compound; space group; case; functional; remark; result; observed
SnS2; P-6m2, No. 187; -; HSE06+D3(BJ); -; "theoretical direct band gap 1.428 eV; median energy of optical transitions 6.362 eV"; SnS2 (CdI2 type (C6), P-3m1): smallest direct gap = 2.88 eV (direct transition, optical absorption)
Cu2CdSnSTe3; Cm; -; r²SCAN+SOC; doubtful: the gap is so narrow that the bands may be crossed or inverted; theoretical direct band gap 0.122 eV; -
BaO3; Aea2; at 2.5 GPa; r²SCAN+D3(BJ); -; theoretical direct band gap 3.207 eV; -
SrSn4Se5; Immm; -; mTASK; -; theoretical direct band gap 0.870 eV; -
Zn4PbSe2Te3; R3m, No. 160; on the lattice of CdZn4Se2Te3; HSE; -; theoretical direct band gap 1.770 eV; -
CuPt-type AlInP2; -; at 3 GPa; PBEsol+D3(BJ); -; theoretical direct band gap 2.053 eV; Al0.5In0.5P (alloy, F-43m): smallest direct gap = 2.61 eV (film, 6e+17 carriers per cm³, p-type cladding layer in laser structure, photoreflectance)
C10H2F4O2S; P-1, No. 2; -; LDA; -; theoretical direct band gap 2.740 eV; -
CsRbPb2STe2; Cm; +3.6% shear strain between [001] and [010]; r²SCANh; -; theoretical direct band gap 1.929 eV; -
GaAlZn2Ag2S6; P1, No. 1; -; r²SCAN50; -; theoretical direct band gap 4.980 eV; -
Cd4S3Se; Pmm2; -; r²SCAN+D4; -; theoretical direct band gap 1.358 eV; -
TiHfCa3O7; I4mm, No. 107; at 8 GPa; GW (G0W0 from r²SCAN); -; theoretical direct band gap 4.228 eV; -
MgSnPb3Te5; R3m, No. 160; -; GGA-PBEsol; -; theoretical direct band gap 0.483 eV; -
AlYGeO5; Pbam, No. 55; +4.5% biaxial strain in the (010) plane; GGA-PBEsol; -; theoretical direct band gap 3.672 eV; -
CdAs2; I4122; -1.5% biaxial strain in the (110) plane; r²SCAN; -; theoretical direct band gap 1.240 eV; -
C16H4Cl4N4; P-1, No. 2; -0.5% biaxial strain in the (010) plane; evGW0@r²SCAN; -; theoretical direct band gap 3.350 eV; -
C9H8INO2S; P-1, No. 2; -; rVV10; -; theoretical direct band gap 2.739 eV; -
AuCs5Br4; I4/mmm, No. 139; -; HSE; -; "theoretical direct band gap 3.306 eV; harmonic mean of the directional hole effective masses 0.949 m_e"; -
ZnAgSbO4; I-4, No. 82; -; HISS; -; theoretical direct band gap 3.386 eV; -
AlNaI4; I-4, No. 82; on the lattice of CuAlI4; DD-RSH-CAM; -; theoretical direct band gap 5.810 eV; -
WSTe; Pm, No. 6; -; HSE06+D3; -; "theoretical direct band gap 1.651 eV; harmonic mean of the directional hole effective masses 1.439 m_e"; -
Na2PtS2; Immm; (010) surface, 13.2 Å film; HISS+SOC; -; theoretical direct band gap 2.572 eV; -
BiScSb2Te6; R3m, No. 160; -; rSCAN; -; theoretical direct band gap 0.666 eV; -
NbGaPb4O8; Cmmm, No. 65; at 2 GPa; HSE; -; theoretical direct band gap 2.681 eV; -
LiO; C2/m, No. 12; at 3 GPa; DD-r²SCANH; -; theoretical direct band gap 7.399 eV; LiO (P63/mmc) at ambient pressure: optical gap = 3.0 eV (powder, 295 K, UV/Vis diffuse reflectance)